[self-consistent phonons (a learned potential corrected by r²SCAN, on DFT's structure as the potential relaxed it when warm)] C15 CaPt2 (Fd-3m, no. 227), temperature: 1200: vibrational entropy at 1200 K by SCPH in a potential corrected to r2SCAN = 218.7 J/(mol K), temperature from which it is stable by SCPH in a potential corrected to r2SCAN = 0.0 K, anharmonicity σ, without zero-point motion, at 1200 K by SCPH in a potential corrected to r2SCAN = 0.37
[DFT-r2SCAN] CeHf3N4 (R-3m): energy above hull = 2 meV/atom, cohesive energy = 7.17 eV/atom, states at Fermi level = 0.39 per eV per atom, unenhanced Sommerfeld coefficient = 7.28 mJ/(mol K²), density = 12.12 g/cm³, formation energy with spin-orbit coupling = -1.890 eV/atom
[r²SCAN+rVV10] Si0.59Sr0.24La0.17OxNy glass (N/(N+O) = 0.34) (remark: a learned potential made the glass): vibrational entropy at 300 K = 2.14 k_B per atom, zero-point energy = 86.1 meV/atom
[DFT-r2SCAN] Y5Fe2Zn (I4/mcm, no. 140): energy above hull = 91 meV/atom, cohesive energy = 3.94 eV/atom, states at Fermi level = 0.76 per eV per atom, unenhanced Sommerfeld coefficient = 14.24 mJ/(mol K²), density = 5.15 g/cm³
[DFT-r2SCAN] La3CoAlS7 (P63): isochoric heat capacity (50 K) = 77 J/(mol K), isochoric heat capacity (100 K) = 169 J/(mol K), isochoric heat capacity (200 K) = 248 J/(mol K), isochoric heat capacity (298 K) = 274 J/(mol K), isochoric heat capacity (600 K) = 293 J/(mol K), isochoric heat capacity (1000 K) = 296 J/(mol K)
[DFT-r2SCAN] SmMnB4 (Pbam, no. 55): energy above hull = 0.0 meV/atom, states at Fermi level = 0.26 per eV per atom, unenhanced Sommerfeld coefficient = 3.66 mJ/(mol K²), density = 6.77 g/cm³, net moment without 4f moments = 0.00 μB per formula unit
[DFT-r2SCAN] CuPu3S6 (Cmc21, no. 36): energy above hull = 7 meV/atom, cohesive energy = 4.83 eV/atom, states at Fermi level = 0.84 per eV per atom, unenhanced Sommerfeld coefficient = 19.7 mJ/(mol K²), density = 7.29 g/cm³, formation energy with spin-orbit coupling = -1.701 eV/atom
[DFT-r2SCAN] BaPd5 (P6/mmm, no. 191): energy above hull = 0.0 meV/atom, cohesive energy = 4.12 eV/atom, states at Fermi level = 0.91 per eV per atom, unenhanced Sommerfeld coefficient = 12.84 mJ/(mol K²), density = 9.58 g/cm³ [measured: density 9.66 g/cm³ (CaCu5 type, X-ray density, X-ray powder diffraction)]
[DFT-r2SCAN] Ba2Sr6Ni (Fm-3m, no. 225): energy above hull = 24 meV/atom, cohesive energy = 2.16 eV/atom, states at Fermi level = 0.69 per eV per atom, unenhanced Sommerfeld coefficient = 14.67 mJ/(mol K²), density = 3.05 g/cm³
[DFT-r2SCAN] La4IrGa3 (Pmm2): energy above hull = 37 meV/atom, cohesive energy = 4.62 eV/atom, states at Fermi level = 0.93 per eV per atom, unenhanced Sommerfeld coefficient = 17.52 mJ/(mol K²), density = 7.40 g/cm³, formation energy with spin-orbit coupling = -0.698 eV/atom
[DFT-r2SCAN] Ti3NbN4 (Pm-3m, no. 221): vibrational entropy (50 K) = 4.0 J/(mol K), vibrational entropy (100 K) = 28.8 J/(mol K), vibrational entropy (200 K) = 88.8 J/(mol K), vibrational entropy (298 K) = 143.2 J/(mol K), vibrational entropy (600 K) = 262.4 J/(mol K), vibrational entropy (1000 K) = 360.0 J/(mol K)
[DFT-r2SCAN] non-crystalline Ir26Ta17Zr57 (remark: a learned potential made the glass): vibrational entropy at 300 K = 4.83 k_B per atom, zero-point energy = 23.8 meV/atom
[PBEsol+DMFT] Co3RuAg6Cu6 (Pm, no. 6), -0.5% axial strain in the [100] direction: electronic heat capacity coefficient γ = 139.92 mJ/(mol K²)
[DFT-r2SCAN] Mo3Se4 (R-3): isochoric heat capacity (50 K) = 49.0 J/(mol K), isochoric heat capacity (100 K) = 109.2 J/(mol K), isochoric heat capacity (200 K) = 152.6 J/(mol K), isochoric heat capacity (298 K) = 163.8 J/(mol K), isochoric heat capacity (600 K) = 172.2 J/(mol K), isochoric heat capacity (1000 K) = 173.6 J/(mol K)
[PBEsol+DMFT] CoNiCu2 (I-4m2, no. 119): electronic heat capacity coefficient γ = 72.80 mJ/(mol K²)
[PBEsol+DMFT] Ni6ZnGe (P-6m2), on the lattice of Ni6ZnSn: electronic heat capacity coefficient γ = 59.392 mJ/(mol K²)
[PBEsol+DMFT] lutetium nickelate (LuNiO3) (Pnma, no. 62), under +2.25% shear between [010] and [100]: electronic heat capacity coefficient γ = 13.695 mJ/(mol K²)
[DFT-r2SCAN] HfNi5Si (P4/mmm, no. 123): energy above hull = 85 meV/atom, cohesive energy = 5.34 eV/atom, states at Fermi level = 0.24 per eV per atom, unenhanced Sommerfeld coefficient = 3.92 mJ/(mol K²), density = 9.56 g/cm³, formation energy with spin-orbit coupling = -0.447 eV/atom
[DFT-r2SCAN] HfNbCAs (P-3m1, no. 164): energy above hull = 0.0 meV/atom, cohesive energy = 6.78 eV/atom, states at Fermi level = 0.16 per eV per atom, unenhanced Sommerfeld coefficient = 1.56 mJ/(mol K²), density = 9.91 g/cm³, formation energy with spin-orbit coupling = -0.956 eV/atom
[PBEsol+DMFT] Ru2PtNi (Pmmm, no. 47): electronic heat capacity coefficient γ = 17.236 mJ/(mol K²)
[DFT-r2SCAN] TiTaAl2 (Cmmm, no. 65): lowest optical phonon at the zone centre (negative if imaginary) = 130.4 cm⁻¹, mean linear thermal expansion coefficient at 300 K = 7.480 10⁻⁶/K, mean Grüneisen parameter at 300 K = 1.405, heat capacity at constant pressure at 300 K = 91.72 J/(mol K), entropy at 298.15 K = 105.20 J/(mol K)
[r²SCAN+rVV10, harmonic] Zr4Pt2N (Fd-3m, no. 227): highest phonon by r2SCAN with dispersion forces = 481 cm⁻¹, vibrational entropy at 298 K by r2SCAN with dispersion forces = 226.1 J/(mol K), frequency of the most imaginary phonon by r2SCAN with dispersion forces (negative, or 0 if there is none) = 0 cm⁻¹, root-mean-square displacement of Pt along one axis at 0 K by r2SCAN with dispersion forces = 0.03242 Å, mean force constant of Pt by r2SCAN = 127 N/m, root-mean-square displacement of Pt along one axis at 298 K by r2SCAN = 0.085 Å
[PBEsol+DMFT] RbMoTeO6 (P312, no. 149), +0.5% axial strain in the [0001] direction: electronic heat capacity coefficient γ = 7.533 mJ/(mol K²)
[DFT-r2SCAN] Sc2HfCo (Pnma, no. 62): energy above hull = 94 meV/atom, cohesive energy = 4.90 eV/atom, states at Fermi level = 0.97 per eV per atom, unenhanced Sommerfeld coefficient = 9.12 mJ/(mol K²), density = 6.84 g/cm³, formation energy with spin-orbit coupling = -0.116 eV/atom
[PBEsol+DMFT] TiTaZn4 (P4/mmm, no. 123): electronic heat capacity coefficient γ = 8.790 mJ/(mol K²)
[PBEsol+DMFT] Rh3CuZn4 (Cmcm, no. 63): electronic heat capacity coefficient γ = 4.880 mJ/(mol K²)
[DFT-r2SCAN] Na2SrV4O12 (P4/nbm, no. 125): isochoric heat capacity (50 K) = 70 J/(mol K), isochoric heat capacity (100 K) = 177 J/(mol K), isochoric heat capacity (200 K) = 293 J/(mol K), isochoric heat capacity (298 K) = 353 J/(mol K), isochoric heat capacity (600 K) = 429 J/(mol K), isochoric heat capacity (1000 K) = 456 J/(mol K)
[r²SCAN+rVV10] In3Bi2 (C2/c, no. 15): energy above hull = 69 meV/atom, cohesive energy = 2.57 eV/atom, states at Fermi level = 0.38 per eV per atom, unenhanced Sommerfeld coefficient = 4.45 mJ/(mol K²), density = 8.26 g/cm³, formation energy with spin-orbit coupling = 0.039 eV/atom
[a learned potential, harmonic, at constant volume, on a structure that the potential relaxed and DFT didn't] delafossite LaCuO2 (R-3m): harmonic heat capacity at 298 K by a learned potential = 83.2 J/(mol K)
[DFT-r2SCAN] Hf2In2C (R-3m): energy above hull = 34 meV/atom, cohesive energy = 5.65 eV/atom, states at Fermi level = 0.33 per eV per atom, unenhanced Sommerfeld coefficient = 3.90 mJ/(mol K²), density = 10.23 g/cm³, formation energy with spin-orbit coupling = -0.626 eV/atom
[PET-MAD, harmonic, at constant volume, on a structure that the potential relaxed and DFT didn't] Ba2AgAu6 (C2, no. 5): harmonic heat capacity at 298 K by a learned potential = 221.4 J/(mol K)
[DFT-r2SCAN] MgPt (P4/mmm): energy above hull = 0.0 meV/atom, cohesive energy = 4.61 eV/atom, states at Fermi level = 0.20 per eV per atom, unenhanced Sommerfeld coefficient = 0.92 mJ/(mol K²), density = 11.79 g/cm³, formation energy with spin-orbit coupling = -0.873 eV/atom [measured: MgPt (P213): formation enthalpy -157 kJ/mol (at 298 K, by solution calorimetry)]